First-principles data

| Crystal | Space group | Case | Functional | Remark | Computed band gap [eV] | measured |
|---|---|---|---|---|---|---|
| AlInPSb | R3m | - | HSE06 | - | 0.2 | - |
| AmK2F6 | Immm | - | r2SCAN | - | 1.3 | - |
| alpha-Cu2BaSe2 | - | +3% biaxial strain in the (001) plane, other dimensions held | GW (G0W0 from r2SCAN) | - | 1.0 | unstrained Cu2BaSe2 (Pnma): band gap = 1.63 eV (diffuse reflectance) |
| BeHgCd2Te4 | Cm | - | SCAN+rVV10 | - | 0.7 | - |
| Zn2Cu2Sr3Sb4 | P-3m1 | - | HSE06 | - | 0.0 | - |
| 9R-ZnS | - | - | HISS | - | 4.0 | ZnS (phase not stated): band gap = 3.7 eV (bulk) |
| PtBa6S | R-3 | - | r2SCAN | - | 0.0 | - |
| SrLi4As2 | R-3m | - | SCAN0 | - | 2.4 | - |
| Pb5S2Se3 | Immm | (001) facet, 10.6 Å film | HSE06 | - | 0.4 | - |
| Bi2CsF7 | Cmmm | +1.5% uniaxial strain along [001], other dimensions held | DD-RSH-CAM | - | 7.1 | - |
| NpLa2Rb3S6 | C2/m | - | HSE06 | - | 2.1 | - |
| Zn3MgNa2Rb2As4 | Fmm2 | at 4.5 GPa | LDA | - | 0.5 | - |
| PdPbRb2F6 | Fm-3m | - | HSE06 | - | 3.2 | - |
| Ac4N2Se3 | C2/m | on the lattice of Ac4N2S3 | HSE06 | - | 2.1 | - |
| BaP | Immm | - | PBEsol+D3(BJ) | - | 0.2 | - |
| Cr2Mo2V3 | C2/m | - | r2SCAN | - | 0.0 | - |
| La4SiSI2 | P2/m | - | HSE06 | - | 0.0 | - |
| CdFe(SO4)2 | C2/m | - | HSE06 | - | 3.7 | - |
| brookite TiO2 | - | - | HSE06 | - | 3.9 | band gap = 3.2 eV (brookite) |
| Ta2Sn2O7 | Fd-3m | on the r2SCAN structure | PBEsol with ACBN0's U's | - | 1.4 | - |
| Ti3W4 | R-3m | - | HSE12s | - | 0.0 | - |
| TlRbGeO2S | P-1 | - | HSE06 | - | 3.1 | - |
| delafossite CoPdO2 | - | +3% shear strain between [1-100] and [0001] | r2SCAN+rVV10 | - | 0.0 | unstrained CoPdO2 (delafossite, R-3m): band gap = 0 eV (metallic, no gap) |
| ZnCdMgSe3 | R3m | on the lattice of MgCdZnS3 | HISS | - | 3.0 | - |
| CsV3O12Te2 | P6_3 | - | HSE06 | - | 4.1 | - |
| La0.2Bi1.8Sn2O7 | Fd-3m | random alloy | HSE06 | The cell didn't keep the structure that is given, since the atoms of one kind of site moved 0.35 Å together, so its values are those of a distorted form | 4.0 | - |
| Sn7Ti3AlSbO16 | C2/m | - | r2SCAN | - | 1.0 | - |
| Cr6FeCoB4 | Amm2 | - | r2SCAN | - | 0.0 | - |
| Sc2BiS | R-3m | (11-20) surface, 5.7 Å film | r2SCAN+SOC | - | 0.0 | - |
| Ga3BN3P | Cm | at 6 GPa | r2SCAN | - | 0.0 | - |
| CuAgBaAs2 | P4/nmm | - | HSE06 | - | 0.0 | - |
| InB3N4 | P-43m | at 3 GPa | LDA | - | 3.4 | - |